Calculated properties

Formula; Symmetry; Case; experiment; Method; Remark; Result
β-gallium oxide; C2/m, monoclinic; oxygen-sulfur pair (O(i)–S(O)); -; DFT-r2SCAN; S_O–O_i(+2) has rearranged away from the named sites; complex binding energy (positive means attraction) for (S(O)–O(i))^{••} formed from S(O)^{••} + O(i)^{×} 2.82 eV
Hf2TaSi6; C222; -; -; DFT-PBEsol; -; volume 15.2 Å³ per atom
PdHg4; Im-3m; -; -; DFT-r2SCAN; -; formation energy from the elements -0.13 eV atom⁻¹
CsInTe2; C2/c, monoclinic; -; volume = 42.56 Å³/atom (293 K, diffraction); revPBE; -; volume 48.7 Å³ per atom
Ti3Ru; Immm, orthorhombic; -; -; DFT-r2SCAN; -; "modulus of elasticity in shear 81.1 GPa; E-modulus 207 GPa; Poisson's ratio (μ) 0.28; D_calc 6.48 g/cm3; hydrostatic bulk modulus 156 GPa; universal anisotropy index A^U 0.16"
Bi2Sb2O3; R-3m; -; -; r2SCAN+D3(BJ); -; formation energy from the elements -0.69 eV atom⁻¹
GeHF5; Cc, monoclinic; -; -; r2SCAN+rVV10; -; "energy above the convex hull 41 meV/atom; cohesive energy (E_coh) 3.83 eV atom⁻¹; D_calc 3.01 g/cm3"
Mg4GeSe5; I4/m, tetragonal; -; -; PET-OMAD-S (machine-learned potential); -; volume 20.5 Å³ per atom
YSc2Pd2; P4/mbm, tetragonal; -; -; DFT-r2SCAN; -; "interband imaginary permittivity ε″ at 3 eV 8.1; interband imaginary permittivity ε″ at 5 eV 8.4"
CaZn2; P63/mmc; -; -; DFT-r2SCAN; -; "hyperbolic bandwidth 0.00 eV; C* (CIE L*C*h) 2; color coordinate L* 86; red–green coordinate a* 1; yellowness (b*) -2; minimum plasma energy over polarizations 4.57 eV"
TiFeNiAl; F-43m, cubic; -; -; r2SCAN+rVV10; -; calculated band gap 0.00 eV
Dy6WO12; P21/c, monoclinic; -; -; DFT-r2SCAN; -; "D_calc 8.71 g/cm3; formation energy with respect to competing phases 40 meV/atom"